Calculated properties

intermetallic Rh3Ga (Fm-3m) was studied in PBEsol, where its calculated band-gap energy equals 0.00 eV.
Within r2SCAN+SOC, the (110) surface of Zr5Se4 (I4/m) (7.3 Å film) is found to have a calculated band-gap energy of 0.00 eV.
CaY11Rh6Pt30 (P-3m1) was studied in r²SCAN, where its calculated band-gap energy equals 0.00 eV.
Within r²SCAN, intermetallic PtAg5 (P-62m) is found to have a calculated band-gap energy of 0.00 eV.
Within HSE06, In3Al2N2As3 (R3m) (on the lattice of In3Al2N2P3) is found to have a calculated band-gap energy of 0.00 eV.
CsBaAsS4 (Pnma) was studied in HSE06, where its calculated band-gap energy equals 2.75 eV. Experiment gives it a band gap of 2.91 eV (orthorhombic, TlEuPS4 type, powder, 300 K, UV-vis diffuse reflectance).
RhPO4 (Imma) was studied in GW (G0W0 from r2SCAN), where its calculated band-gap energy equals 3.14 eV.
intermetallic CaIn2Sn (P4/mmm) was studied in r²SCAN, where its calculated band-gap energy equals 0.00 eV.
ordered CuGa0.5Al0.5Te2 (I-4) was studied in HSE06+D3, where its calculated band-gap energy equals 1.71 eV. Experiment gives CuGa0.5Al0.5Te2 (alloy, I-42d) a band gap of 1.42 eV (nanostructure).
vaterite-type LuBO3 (C2/c) was studied in HSE06, where its calculated band-gap energy equals 7.38 eV.
Within TPSSh, ordered Ba0.75Ca0.25Se (Pm-3m) is found to have a calculated band-gap energy of 2.70 eV.
Al5N3PSb (R3m) was studied in HSE06, where its calculated band-gap energy equals 0.00 eV.
manganese titanium fluoride (MnTiF6) (P-1) (-3% biaxial strain in the (010) plane, other dimensions held) was studied in HSE12s, where its calculated band-gap energy equals 4.11 eV.
P2S2Se (R-3m) was studied in HSE06+D3(BJ), where its calculated band-gap energy equals 0.59 eV.
Within HSE06, Mg2Zn4S3Te3 (P3m1) (on the lattice of Cd2Zn4S3Te3) is found to have a calculated band-gap energy of 1.34 eV.
palladium tin telluride (Pd5SnTe2) (I4/mmm) was studied in HSE06, where its calculated band-gap energy equals 0.00 eV.
tin silicide (SnSi6) (Cmmm) was studied in r²SCAN, where its calculated band-gap energy equals 0.00 eV.
sodium thallium strontium chloride (NaTlSr2Cl6) (R3) was studied in r2SCAN+rVV10, where its calculated band-gap energy equals 4.67 eV.
Within HSE06, Sr7ZrN6 (Pbcn) is found to have a calculated band-gap energy of 1.95 eV.
ordered Ge0.75Si0.25 (P-4m2) (at 8 GPa) was studied in M06-SX, where its calculated band-gap energy equals 0.89 eV.
Within r²SCAN, Pd2Au2Zn5 (P-1) is found to have a calculated band-gap energy of 0.00 eV.
Within LDA, SbSeCl (Cm) is found to have a calculated band-gap energy of 0.88 eV.
Within evGW0@r2SCAN, calcium silver tin telluride (CaAg2SnTe4) (I-42m) is found to have a calculated band-gap energy of 1.56 eV.
Within r²SCAN, calcium nickel silicide (Ca2NiSi3) (Fmmm) is found to have a calculated band-gap energy of 0.00 eV.
calcium lanthanum copper selenide (CaLaCuSe3) (Cmcm) was studied in HSE06, where its calculated band-gap energy equals 1.89 eV.
osmium oxide (OsO4) (I-42m) was studied in HSE06, where its calculated band-gap energy equals 4.51 eV.
intermetallic Nb2Pd9Pt (P4/mmm) was studied in r²SCAN, where its calculated band-gap energy equals 0.00 eV.
Within r²SCAN, Sr2AlSbO5 (P2_1/c) is found to have a calculated band-gap energy of 3.78 eV.
Within evGW0@r2SCAN, strontium platinum oxide (SrPtO3) (P6_322) (on the lattice of CaPtO3) is found to have a calculated band-gap energy of 4.66 eV.
Ca8Co (Fm-3m) was studied in LDA, where its calculated band-gap energy equals 0.00 eV.
PtPd2Zn6 (C2/m) (-0.75% biaxial strain in the (001) plane) was studied in r2SCAN+SOC, where its calculated band-gap energy equals 0.00 eV.
Within G0W0 with spin-orbit coupling, Sr4GeTe2 (I-42d) is found to have a calculated band-gap energy of 1.72 eV.